Simulation summary

Crystal; Symmetry; System; Functional; Remark; Result; experimental value
Lu3TlC; Pm-3m; electron carriers; r2SCAN+SOC; The undoped crystal's own electrons and holes change the coefficient by 10 μV/K or more up to 10²⁰ per cm³ at 300 K, up to 10²⁰ at 600 K and up to 10²¹ at 900 K, and the second set's often at heavier doping and lower temperature too. Those values hang on the overlap, and on giving electrons and holes the same relaxation time. r2SCAN can close a real gap. HSE06 gives these bands no gap; "highest power factor over relaxation time (300 K) 7.5 ×10¹⁰ W/(m K² s); highest power factor over relaxation time (600 K) 13 ×10¹⁰ W/(m K² s); highest power factor over relaxation time (900 K) 28 ×10¹⁰ W/(m K² s)"; -
SeO2; P212121; -; r2SCAN+rVV10; -; "shear modulus 20 GPa; Young's modulus 48 GPa"; -
Li2ZnGeSe4; Pc; -; HSE06; -; "calculated least direct gap 2.95 eV; calculated band gap with spin-orbit coupling 2.74 eV; calculated least direct gap with spin-orbit coupling 2.84 eV"; band gap 1.86 eV (monoclinic)
RbMnAuS2; Cmme; -; r2SCAN+rVV10; -; "electron mass (along a) 0.62 m_e; electron mass (along c) 0.62 m_e; electron mass (along b) 0.67 m_e"; -
SrSeO4; P21/c; F on O's site, site 4e at 0.33 0.61 0.02; DD-RSH-CAM; -; "transition level above valence band (+1/-1) 4.74 eV; transition level below conduction band (+1/-1) 3.91 eV"; -
La3CoAl2O9; P-3m1; -; r2SCAN+U; "has imaginary modes; without LO-TO splitting"; highest zone-center phonon 793 cm-1; -
Cs2Hg3CdF12; R-3m; -; r2SCAN; -; "mean Bader basin volume (Cs) 41.2 Å³; mean Bader basin volume (Hg) 16.8 Å³; mean Bader basin volume (Cd) 14.2 Å³; mean Bader basin volume (F) 16.9 Å³"; -
CaGeSI; P-3m1; -; r2SCAN+rVV10; -; magnetic moment 0.00 μB/atom; -
C3H10Cu2N14; P-1; -; r2SCAN+rVV10; -; calculated band gap 1.02 eV; -
Hf2TiSnB4; P-6m2; -; HSE06; -; calculated band gap 0.00 eV; -
AsSeI; P21/c; -; r2SCAN; -; volume 32.8 Å³/atom; volume 30.09 Å³/atom (diffraction)
WBi; P63/m; -; r2SCAN+rVV10; -; magnetic moment 0.00 μB/atom; -
56TiO2·44ZrO2 glass; -; -; r2SCAN+rVV10; a learned potential made the glass; density 4.77 g/cm³; -
Hf2Se3; Cc; -; r2SCAN; -; bulk modulus 75 GPa; -
beta-Ga2O3; C2/m; Be_Ga-Ti_Ga; HSE06; the host may rearrange around Be_Ga–Ti_Ga(+2); binding energy (positive if they attract) (Fermi level at the host's own trapped hole's level) -0.17 eV; -
Ba2VS4; P21/m; -; r2SCAN; -; magnetic moment 0.14 μB/atom; -
celestite (SrSO4); -; V_O defect, site 8d at 0.08 0.02 0.81; r2SCAN with HSE06 band edges; -; "unpaired electrons (charge +2) 0.00; unpaired electrons (charge +1) 1; unpaired electrons (charge 0) 0.00"; -
La2Rh2Cu; Immm; -; r2SCAN; metallic, and in good metals electrons carry most of the heat; "bulk over shear modulus 5.76; longitudinal sound speed 3.68 km/s; transverse sound speed 1.38 km/s; mean sound speed 1.57 km/s; Debye temperature 168 K; minimum lattice thermal conductivity 0.47 W/(m K)"; -
wurtzite MgSe; -; -; r2SCAN+rVV10; -; "mean Bader basin volume (Mg) 6.8 Å³; mean Bader basin volume (Se) 45.3 Å³"; -
VMo; Pm-3m; (210) surface; r2SCAN; -; surface energy 3.17 J/m2; -
InGa2AlP4; P3m1; -; r2SCAN; without LO-TO splitting; highest zone-center phonon 449 cm-1; -
SrPd6Bi4; P-6m2; -; r2SCAN; -; "reflectance (450 nm) 44 %; reflectance (550 nm) 48 %; reflectance (633 nm) 57 %; reflectance (650 nm) 59 %"; -
LiInC; P63/mmc; -; r2SCAN; -; volume 15.2 Å³/atom; -
Ba6PtP; C2/m; -; r2SCAN+rVV10; -; "nearest neighbours (Ba–Pt) 3.12 Å; nearest neighbours (Ba–P) 3.15 Å"; -
Ag2SiS3; Cmc21; Fe_Si defect, 1 in 6; PBEsol; -; "net spin moment of the cell 4.004 μB; largest spin moment on one atom 2.798 μB"; -
Ga in place of Si at the interface of Er3Si5(11-21) on Si(001); -; 1.69×10¹⁴ per cm²; HSE06; "an idealized interface; the same calculation in r2SCAN failed its lab check"; "electron barrier 0.71 eV; hole barrier 0.44 eV"; -
YbBPO5; P3221; -; r2SCAN shifted to the HSE06 gap; -; "onset of direct absorption at 1 per μm 4.84 eV; calculated onset above band gap 1.47 eV; onset of direct absorption at 10 per μm 5.23 eV; direct absorption at 589 nm 0.00 per μm; efficiency of an ideal solar cell 0.5 μm thick by direct absorption 0.2 %"; -
HfTiO4; P-1; -; HSE06; -; "calculated least direct gap 5.04 eV; calculated band gap with spin-orbit coupling 4.91 eV; calculated least direct gap with spin-orbit coupling 5.04 eV"; HfTiO4 (orthorhombic, Pbcn): optical gap 3.42 eV (film, annealed, indirect allowed transition, XPS Hf:Ti 0.38:0.62, optical absorption)
CsLiCeTe3; P21/m; -; r2SCAN shifted to the HSE06 gap+SOC; -; "calculated onset above band gap 0.22 eV; onset of direct absorption at 10 per μm 1.76 eV; direct absorption at 589 nm 22 per μm; efficiency of an ideal solar cell 0.5 μm thick by direct absorption 26.3 %"; -
BaLaMgTaO6; F-43m; -; HSE06; -; calculated band gap 5.10 eV; -
K7SrGd2B15O30; R32; -; r2SCAN+SOC; -; spin magnetisation 0.21 T; -
KAlSi3O8; P-1; electron carriers; r2SCAN+SOC; -; "Seebeck coefficient at 300 K (doping 1e+18 per cm³) -406 μV/K; Seebeck coefficient at 300 K (doping 1e+19 per cm³) -215 μV/K; Seebeck coefficient at 300 K (doping 1e+20 per cm³) -69 μV/K"; -